Q: What does GGA-PBE give for cubic Zn2Au in Fm-3m?
A: The theoretical energy band gap is 0.00 eV.

Q: What does HSEsol give for tetragonal GaNaTe2 in I4/mcm?
A: The theoretical Eg^dir is 1.00 eV and the crystal density is 5.19 g/cm3.

Q: What does HSE06 hybrid DFT give for monoclinic Lu2O5S in Cc?
A: The theoretical Eg^dir is 6.52 eV.

Q: What does r2SCAN meta-GGA give for tetragonal MnEuSbH in P4/nmm?
A: The V/N is 20.1 Å^3/atom.

Q: What does r2SCAN meta-GGA give for monoclinic Ir2NpGe2 in P2_1/m?
A: The V/N is 18.1 Å^3/atom.

Q: What does PET-OMAD-S (machine-learned potential) give for CuAu-ordered GaInSb2?
A: The arithmetic mean of the Voigt and Reuss shear moduli is 22.72 GPa, the Young's modulus E in the Hill approximation is 57.87 GPa, the elastic stiffness c11 is 78.05 GPa, the elastic stiffness c12 is 15.51 GPa, the elastic stiffness c13 is 33.04 GPa and the elastic stiffness c33 is 64.51 GPa.

Task: estimate the GGA-PBE result for tetragonal CuPt2 in I4/mmm.
Answer: ΔHf -0.09 eV atom⁻¹

Q: What does r2SCAN meta-GGA give for Ca2PtSiI in R3m (wavelength: 633, thickness: 10)?
A: The smallest principal plasma frequency ħω_p is 0.55 eV, the reflectance R at λ = 633 nm is 49 %, the plasmonic FOM (−Re ε/Im ε) at 633 nm is 0.00, the CIELAB L* is 64, the a* is 16 and the CIELAB yellow-blue coordinate b* is 16.

Task: estimate the r2SCAN meta-GGA result for KRu2As2 in I4/mmm.
Answer: crystal density 6.02 g/cm3, formation energy ΔEcp relative to the most competing phases -68 meV atom⁻¹, E_coh per atom 4.32 eV atom⁻¹ and DOS at EF 0.49 per eV per atom

Q: What does GGA-PBEsol give for HgZn2SSe2 in I-4m2?
A: The directional harmonic mean hole mass ⟨1/mh*⟩⁻¹ is 0.119 m0, the arithmetic mean of the Voigt and Reuss shear moduli is 23.37 GPa, the Young's modulus E in the Hill approximation is 62.50 GPa, the elastic stiffness c11 is 101.4 GPa and the elastic stiffness c12 is 34.66 GPa.

Q: What does r2SCAN meta-GGA give for orthorhombic InAg2 in Pnma (ISPIN = 1)?
A: The crystal density is 9.69 g/cm3, the E_coh per atom is 2.75 eV atom⁻¹ and the DOS at EF is 0.28 per eV per atom.

Q: What does r2SCAN meta-GGA give for orthorhombic Hg2K in Imma?
A: The V/N is 31.7 Å^3/atom.
Experiment gives it a volume of 30.55 Å³/atom (diffraction).

Task: estimate the DFT-LDA result for orthorhombic B3Sb2As in Imm2.
Answer: directional harmonic mean hole mass ⟨1/mh*⟩⁻¹ 0.220 m0 and mixing energy relative to BAs and BSb in the F-43m structure 34.04 meV atom⁻¹

Q: What does PET-MAD-S 1.6 (machine-learned potential) give for AlB2N2P in I-4m2?
A: The bulk modulus B0 is 207 GPa.

Q: What does r2SCAN meta-GGA give for hexagonal SrKAs in P-62m?
A: The V/N is 32.3 Å^3/atom.

Q: What does r2SCAN+rVV10 give for monoclinic Hf4ON4 in Cm?
A: The net spin moment is 0.00 μ_B/atom.

Task: estimate the VASP (HSE06 on PBE+U geometries) result for Ga19In17N36:Sr (4 nm thick).
Answer: trap energy measured from the top of the valence band 0.7932 eV, log10(τ_SRH) -8.99 s and internal quantum efficiency at 1000 A/cm² 9.97 %

Q: What does r2SCAN+U give for rhombohedral FeF3 (ferric fluoride) in R3?
A: The crystal density is 3.81 g/cm3.
When FeF3 (D0_12, R-3c) is measured, the density is 3.52 g/cm³.

Q: What does r2SCAN meta-GGA give for vacancy-ordered double perovskite cesium chlorostannate in Fm-3m ((001) in-plane biaxial strain of +1%, no out-of-plane cell relaxation)?
A: The energy difference ΔE with respect to the unstrained lattice is 0.093 meV atom⁻¹ and the average in-plane stress (tensile positive) is 0.262 GPa.

Task: estimate the r2SCAN meta-GGA result for NbBO4 in I-4.
Answer: ΔHf -2.64 eV atom⁻¹

Task: estimate the PET-OMat-S (machine-learned potential) result for Pu2C3-type diyttrium tricarbide (-0.5% strain applied along the [111] axis).
Answer: energy difference ΔE with respect to the unstrained lattice -0.914 meV atom⁻¹ and uniaxial stress (+ tensile, − compressive) -0.279 GPa

Task: estimate the r2SCAN+U result for monoclinic FeNa2O3 in C2/m.
Answer: net spin moment 0.00 μ_B/atom

Task: estimate the r2SCAN meta-GGA result for orthorhombic Ni3Tb2Si10 in Cmmm.
Answer: crystal density 5.45 g/cm3 and DOS at EF 0.153 per eV per atom

Task: estimate the r2SCAN+U result for trigonal WAlGdO6 in P312.
Answer: crystal density 7.12 g/cm3

Task: estimate the r2SCAN meta-GGA result for tetragonal CrTi5Sb2 in I4/mcm.
Answer: crystal density 6.26 g/cm3, formation energy ΔEcp relative to the most competing phases 42 meV atom⁻¹, E_coh per atom 4.38 eV atom⁻¹ and DOS at EF 0.73 per eV per atom

Task: estimate the GGA-PBEsol result for hexagonal Pd2InSb in P-6m2.
Answer: V/N 19.8 Å^3/atom

Task: estimate the GGA-PBEsol result for tetragonal SnGaFe6 in P4/mmm (shear strain of +2.25% between the [100] and [001] directions).
Answer: mean nearest-neighbour (NN) spacing 2.529 angstrom, min. Sn–1NN distance 2.617 angstrom and maximum first-shell Sn–neighbour separation r_max 2.679 angstrom

Task: estimate the HSE06 hybrid DFT result for tetragonal ThNI (thorium nitride iodide) in P4/nmm.
Answer: ΔHf -1.95 eV atom⁻¹

Q: What does PBE+D3(BJ) give for a sheet of 4H-SnSe2 in P63mc (3 layers)?
A: The cleavage energy is 0.37 J m⁻².

Q: What does r2SCAN+rVV10 give for BaPd2Bi2 in P4/nmm?
A: The theoretical energy band gap is 0.00 eV.

Q: What does SevenNet-0 (machine-learned potential) give for cubic disilver oxide (at 6 GPa)?
A: The V/N is 17.4 Å^3/atom.
In the lab, Ag2O (Pn-3m) at ambient pressure shows a volume of 17.98 Å³/atom (diffraction).

Q: What does PBEsol+DMFT at 600 K give for tetragonal Ni4La3CaO12 in P-42m (double counting: following, kelvin: 600)?
A: The minimum of the magnetic-ion character at the VBM and at the CBM (DMFT, 0 if gapless or if the gap is set by a wide band) is 0.0 %.